## Zn(OH)2·3H2O in C2
r2SCAN+rVV10 results
calculated band gap Eg: 4.24 eV

## Mg1 S6 Zn5 in Cm, +1% uniaxial strain along [001]
PET-MAD-S 1.6+D3(BJ) (machine-learned potential) results
strain-induced change in total energy: 0.456 meV atom⁻¹
uniaxial stress (tension positive): 0.739 GPa

## cubic germanium selenide
PBEsol results
Hill-averaged shear modulus GH: 50.15 GPa
modulus of elasticity (Hill average): 120.7 GPa
relative energy E_rel (reference: R3m structure): 4.95 meV atom⁻¹
ν (Hill average): 0.203
isotropic aggregate VP: 4.786 km s⁻¹
polycrystalline transverse sound velocity: 2.921 km s⁻¹

## Bi1 Cl4 K1, isolated sheet
PBEsol results
remark: doubtful
cell length b: 7.919 Å

## Cu1 Dy1 Pb1 S3 in Pnma, temperature: 300
Boltzmann equation in PET-OMat, on a structure that the potential relaxed and DFT didn't results
directionally averaged lattice contribution to the thermal conductivity at 300 K (MLFF + BTE): 0.62 W/mK
MLIP-BTE lattice thermal conductivity κL in the best-conducting direction at 300 K: 0.97 W/mK
lattice contribution to the thermal conductivity at 300 K, minimized over direction (Boltzmann equation, ML interatomic potential): 0.33 W/mK
anisotropy factor κ_lat(max)/κ_lat(min) at T = 300 K from the BTE with MLIP force constants: 2.95
average lattice thermal conductivity without isotope scattering at 300 K from the Boltzmann transport equation with a machine-learned interatomic potential: 0.62 W/mK
average fractional linewidth Γ/ω at T = 300 K from the phonon BTE with an ML potential: 6.2 %

## Fe3 O8 W3 in C2
r2SCAN+U results
crystal density: 8.68 g/cc
energy relative to competing phases: 168 meV atom⁻¹

## Cr1 Mn2 P12 in C2/c
HSE06 results
calculated min. direct gap: 1.13 eV

## La1 Sr1 Te2 in P4/nmm
PBEsol results
intrinsic resistivity at 300 K: 52.5 μΩ-cm

## Sn1 Te2 Zn1, isolated sheet, -1.5% biaxial strain in its plane
PBEsol results
CBM effective mass: 0.30 mₑ

## zinc orthotellurate in R3
r2SCAN, with polar phonons by Feynman's polaron results
electron large-polaron effective mass: 0.336 mₑ

## AgCdAs in Pnma
r2SCAN results
first-step O₂ uptake by mass: 8.1 %

## C16 Zr2Ni in I4/mcm
r2SCAN results
E_form: -0.30 eV atom⁻¹
expt.: formation enthalpy = -93.5 kJ/mol (by direct synthesis calorimetry)

## antiperovskite Sc₃BIn
optB88-vdW results
volume: 20.4 Å³ per atom
expt.: volume = 18.96 Å³/atom (diffraction)

## lanthanum gallate in I4/mcm
r2SCAN results
crystal density: 7.26 g/cc
energy relative to competing phases: 6 meV atom⁻¹
crystal binding energy relative to isolated atoms: 6.02 eV atom⁻¹
expt.: LaGaO3 (perovskite, Pnma): density = 7.208 g/cm³ (from unit-cell volume)

## beryllium sulfate in I4̄
PBEsol results
frequency of the lowest Γ-point optical mode (negative values denote imaginary frequencies): 170.2 1/cm
mean electronic dielectric constant ε∞: 2.416
average lattice thermal conductivity at 300 K: 14.30 W/mK
phonon thermal conductivity perpendicular to the c-axis at 300 K: 15.19 W/mK
c-axis lattice thermal conductivity at 300 K: 12.50 W/mK
average lattice thermal conductivity of the isotopically pure crystal at 300 K: 14.32 W/mK

## H7 Li1 O16 S4 in P1̄
r2SCAN+rVV10 results
crystal density: 2.24 g/cc
energy relative to competing phases: 15 meV atom⁻¹
crystal binding energy relative to isolated atoms: 4.04 eV atom⁻¹